NaMo2(P2O7)2 (P1) was studied in r²SCAN+U, where its K0 equals 64 GPa.
Within r2SCAN, PdAu3Sn6 (P3m1) is found to have a K0 of 83 GPa.
Within r²SCAN+rVV10, AgAu2SnTe4 (I-42m) is found to have a K0 of 55 GPa.
Within r2SCAN, Y2Rh2Al (Immm) is found to have a K0 of 112 GPa.
nickel monosilicide (Pmmn) was studied in r2SCAN, where its K0 equals 186 GPa. Experiment gives it a bulk modulus of 162 GPa (powder, 300 K, diamond anvil cell XRD to 44 GPa).
CuAu2In4 (R-3m) was studied in PET-OMat-S (machine-learned potential), where its K0 equals 64 GPa.
Th2FeB10 (Pbam) was studied in r2SCAN, where its K0 equals 216 GPa.
Within r2SCAN, Tb3O2(SeO3)2Cl (Pnma) is found to have a K0 of 78 GPa.